Calculated properties

crystal; symmetry; case; method; remark; result; expt.
Ruddlesden-Popper Sr2TiO4; -; (100) face, 3.9-Å-thick slab; rigid-ion Morse (force field); -; surface energy 1.02 J/m²; -
Ba2Ge2Te5; Pna21; (100) surface, ending in 2 Te over Ba, from the bulk band edges; hybrid DFT (HSE06); -; surface ionization energy 4.60 eV; -
C6H16Cu2N2O12; P-1; at 1.5 GPa; r2SCAN+D3(BJ); -; volume 8.3 Å³ per atom; C6H16Cu2N2O12 (P-1) at ambient pressure: volume 9.22 Å³/atom (293 K, diffraction)
trigonal Sr4Ta2O9; #165; -; r2SCAN+rVV10; -; formation energy -3.28 eV per atom; -
trigonal Ca2LaS3; #164; -; hybrid DFT (HSE06); -; volume 23.8 Å³ per atom; -
TiN; -; -; r2SCAN+rVV10; -; "density 5.45 g/cm³; cohesive energy 6.88 eV/atom; states at Fermi level 0.403 per eV per atom"; density 5.44 g/cm³ (NaCl type), cohesive energy 6.6 eV per atom (NaCl type)
Ta2Si; I4/mcm; dilute B solute on Si's site; DFT (r2SCAN); with a chemical potential of -1.64 eV for the replaced atom; heat of solution from its element -1.27 eV; -
monoclinic ordered GeS0.2Se0.8; #12; -; PET-MAD-S 1.6 (machine-learned potential); -; "shear modulus (Hill average) 36.27 GPa; Young's modulus (Hill average) 89.91 GPa; Poisson's ratio (Hill average) 0.239; longitudinal speed of sound in a polycrystal 4.433 km/s; transverse speed of sound in a polycrystal 2.595 km/s; elastic Debye temperature 306.1 K"; -
cubic MgScPtAu; #216; -; MACE-MPA-0 (machine-learned potential); -; lowest optical phonon at the zone centre (negative if imaginary) 62.56 cm⁻¹; -
hexagonal RbPaTe3; #194; -; r2SCAN+rVV10; -; hydrostatic bulk modulus 16.8 GPa; -
monoclinic Ti5FeN6; #12; -; DFT (PBEsol); not the ground state; "density of states within about 0.4 eV of the Fermi level 0.424 states/eV per atom; spin polarisation near the Fermi level -5.25 %; shear modulus (Hill average) 177.9 GPa; Young's modulus (Hill average) 442.0 GPa; largest spin moment on one atom 3.010 μB; Poisson's ratio (Hill average) 0.242"; -
monoclinic Cu2ZrTeS2; #12; -; r2SCAN with spin–orbit coupling; The undoped crystal's own electrons and holes change the coefficient by 10 μV/K or more up to 10¹⁹ per cm³ at 600 K and up to 10¹⁹ at 900 K, and the second set's often at heavier doping and lower temperature too. Those values hang on the gap, and on giving electrons and holes the same relaxation time. r2SCAN usually makes a gap too narrow. HSE06 gives these bands a gap of 0.65 eV; "undoped conductivity over relaxation time (third, 300 K) 0.0036 ×10¹⁸ per Ω m s; undoped conductivity over relaxation time (third, 600 K) 0.10 ×10¹⁸ per Ω m s; undoped conductivity over relaxation time (third, 900 K) 0.34 ×10¹⁸ per Ω m s"; -
tetragonal La2RuPd3Ge4; #115; -; DFT (r2SCAN); -; "absorption of a small sphere in water (400 to 700 nm) 21 μm²/μm³; absorption of a small sphere in water (700 to 1350 nm) 5.9 μm²/μm³"; -
orthorhombic ordered BaSe0.25S0.75; #65; S vacancy, crystallographic site 4e at (0.25, 0.25, 0), synthesis conditions most favoring the defect; r2SCAN+rVV10 with HSE06 band edges; further charges may be stable; "formation energy with Fermi level at valence band top (charge +2) -4.30 eV; formation energy with Fermi level at valence band top (charge +1) -2.60 eV; formation energy with Fermi level at valence band top (charge 0) 0.38 eV"; -
rhombohedral CaY2BiO6; #146; -; DFT (r2SCAN); -; "energy above hull 79 meV/atom; cohesive energy 5.83 eV/atom; density 5.84 g/cm³; formation energy with spin-orbit coupling -2.821 eV/atom"; -
monoclinic ordered KLiTe0.75Se0.25; #6; -; DFT (PBEsol); -; static dielectric constant 9.8; -